Computed values

Q: What does PBEsol give for K3H2F in Immm?
A: The bulk elastic modulus is 19 GPa.

Task: estimate the PBEsol result for Hg₃Zn₂S₅ in R3m, #160.
Answer: bulk elastic modulus 65 GPa

Task: estimate the r²SCAN result for LaBi₂O₄Te in P4/mmm, #123.
Answer: bulk elastic modulus 60 GPa

Q: What does r²SCAN give for Ca₂AuSi₂ in Immm, #71?
A: The bulk elastic modulus is 67 GPa.

Task: estimate the r²SCAN result for SrN₂ in I4/mmm, #139.
Answer: bulk elastic modulus 75 GPa
Experimentally, SrN2 (I4/mmm) has a bulk modulus of 78 GPa (298 K, synchrotron powder XRD in a diamond-anvil cell).

Task: estimate the r²SCAN result for Ni₂PtCu₂Al₅ in R3̄m, #166.
Answer: bulk elastic modulus 167 GPa

Task: estimate the r²SCAN result for PoTe₃O₁₂ in R3̄, #148.
Answer: bulk elastic modulus 99 GPa

Task: estimate the r²SCAN result for La₂Bi₄O₉ in C2, #5.
Answer: bulk elastic modulus 78 GPa

Q: What does r²SCAN give for CaMgSn in P4/nmm?
A: The bulk elastic modulus is 43 GPa.

Q: What does PBEsol give for BaAl₂Se₂Te₂ in Cccm, #66?
A: The bulk elastic modulus is 26 GPa.

Q: What does r²SCAN give for VGe in P213?
A: The bulk elastic modulus is 168 GPa.

Task: estimate the r²SCAN result for LiMgScWN₄ in Pc, #7.
Answer: bulk elastic modulus 115 GPa

Q: What does r²SCAN+rVV10 give for BaLaPd₂Sb₂ in P3̄m1, #164?
A: The bulk elastic modulus is 71 GPa.

Task: estimate the r²SCAN result for LaPdGe in P6̄m2, #187.
Answer: bulk elastic modulus 83 GPa

Task: estimate the r²SCAN result for chalcopyrite BeSiAs₂.
Answer: bulk elastic modulus 84 GPa

Q: What does r²SCAN give for Hf₂ZrZn₉ in R3̄m, #166?
A: The bulk elastic modulus is 119 GPa.

Q: What does r²SCAN+U give for MgV3O8 in C2/c?
A: The bulk elastic modulus is 107 GPa.

Q: What does r²SCAN give for MgGa2TeO6 in C2/c?
A: The bulk elastic modulus is 108 GPa.

Task: estimate the r²SCAN+U result for Mg₂VO₃ in Ibam, #72.
Answer: bulk elastic modulus 173 GPa

Q: What does r²SCAN+rVV10 give for ScGa₂Te₄ in R3̄m, #166?
A: The bulk elastic modulus is 32 GPa.

Task: estimate the PET-MAD-S 1.6 (machine-learned potential) result for Zr₂GeC in R3̄m, #166.
Answer: bulk elastic modulus 150 GPa

Q: What does vdW-DF2 give for PbO in Fm3̄m, #225?
A: The bulk elastic modulus is 81 GPa.
Experiment gives PbO (massicot, Pbcm) a bulk modulus of 22.7 GPa (single crystal, isothermal, single-crystal XRD compression).

Q: What does PBEsol+D3(BJ) give for LiBeP in R3̄m, #166?
A: The bulk elastic modulus is 76 GPa.